DFT results

With DFT-PBEsol, we obtain for Ti3Ga (I4/mmm) a DOS within ~0.2 eV of E_F of 0.934 states/eV per atom and a mean magnitude of the group velocity on the Fermi surface of 2.568 10⁵ m/s. With DFT-r2SCAN, we obtain for Sc2CoNiAl (Imm2) a nearest-neighbour Co–Ni distance of 2.38 Å, a nearest-neighbour Co–Al distance of 2.45 Å and a nearest-neighbour Sc–Ni distance of 2.64 Å. With DFT-r2SCAN, we obtain for ordered Mg₀.₁₂₅Cd₀.₈₇₅O (P3m1) (at 300 K) a lattice thermal conductivity of 6.3 W/m·K, a lattice thermal conductivity κ_l in the absence of isotopic disorder of 6.5 W/m·K, a lattice thermal conductivity at a crystallite size of 100 nm of 4.3 W/m·K, a thermal diffusivity due to phonons of 2.8 mm²/s, a constant-volume volumetric heat capacity ρc_v of 2.22 MJ/(m³ K) and a heat-capacity-weighted anharmonic phonon linewidth as a percentage of frequency of 1.5. With DFT-r2SCAN, we obtain for TiTa2Ir3 (Cmmm) a stiffness matrix element C44 of 116 GPa, a stiffness matrix element C55 of 115 GPa and a stiffness matrix element C66 of 152 GPa. With BEEF-vdW, we obtain for LiTiPdGa (F-43m) an elastic constant C44 of 99.68 GPa, a ν_H of 0.281, a speed of sound (longitudinal, polycrystalline) of 5.336 km/s, a transverse sound velocity v_t of the polycrystalline aggregate of 2.944 km/s and a Debye temperature (elastic) of 399.6 K. Calculations on Al₈C₃N₄ (R3̄m) (at 300 K) with DFT-r2SCAN (remark: metallic, and in good metals electrons carry most of the heat; the lattice part leaves out scattering by electrons, so may be too high) yield a lattice thermal conductivity of 53 W/m·K, a lattice thermal conductivity κ_l in the absence of isotopic disorder of 53 W/m·K, a lattice thermal conductivity at a crystallite size of 100 nm of 28 W/m·K, a thermal diffusivity due to phonons of 22 mm²/s, a constant-volume volumetric heat capacity ρc_v of 2.42 MJ/(m³ K) and a heat-capacity-weighted anharmonic phonon linewidth as a percentage of frequency of 0.54. With DFT-r2SCAN, we obtain for EuAgTiO4 (Pbcm) a plasma energy of 0.17 eV, an rms band velocity at the Fermi level of 0.76 ×10⁵ m/s, a lowest plasma frequency ω_p of 0.00 eV, a highest plasma frequency ω_p in any direction of 0.23 eV, a product of bulk resistivity and mean free path (ρ_0λ) along the optimal axis of 958 ×10⁻¹⁶ Ω m² and a current spin polarization of 100 %. Calculations on Co migration by the interstitial mechanism in SnO2 (rutile, charge +2, unpaired electrons: 3) with RPA+ on r2SCAN's orbitals (remark: this method missed its lab check) yield an energy barrier to migration along [0 0 1] of 0.27 eV. Calculations on KThP3O10 (P212121) with DFT-r2SCAN yield a r2SCAN band gap without spin-orbit coupling of 5.80 eV. With DFT-r2SCAN, we obtain for GaSb-I an rms displacement of Ga along one axis at 0 K of 4.5 pm, an rms displacement of Ga along one axis at room temperature of 10.7 pm, an rms displacement of Sb along one axis at 0 K of 3.9 pm and an rms displacement of Sb along one axis at room temperature of 9.9 pm. Calculations on LaHBrF (R3̄m) with an estimate of Ce³⁺'s light (PBEsol ΔSCF and a learned potential's force constants, scaled to measurement) yield an est. Ce(III) 5d-to-4f transition energy in emission of 3.58 eV. With r2SCAN+rVV10 with HSE06 band edges, we obtain for As vacancy in SbAsTeSe2 (R3m) (in the growth that favours it most) a defect formation enthalpy with the Fermi energy at midgap of 0.03 eV. Calculations on K₂SnSb₂Se₆ (P3̄) with DFT-HSE06 yield a calculated direct gap E_g^dir of 1.66 eV, a calculated fundamental gap including spin–orbit effects of 1.22 eV and a calculated min. direct gap (incl. SOC) of 1.64 eV. With DFT-r2SCAN, we obtain for TaMnRh₂ intermetallic (I4/mmm) a worst-axis resistivity scaling figure of merit ρ_0 × λ of 76.9 ×10⁻¹⁶ Ω m². With DFT-HSE06, we obtain for molybdenum oxide (MoO₂) (R3m) a calculated direct gap E_g^dir of 2.23 eV and a calculated fundamental gap including spin–orbit effects of 1.10 eV. Calculations on Ti3Ta3C2N4 (P3m1) with r2SCAN+SOC yield a calculated band-gap energy of 0.0 eV.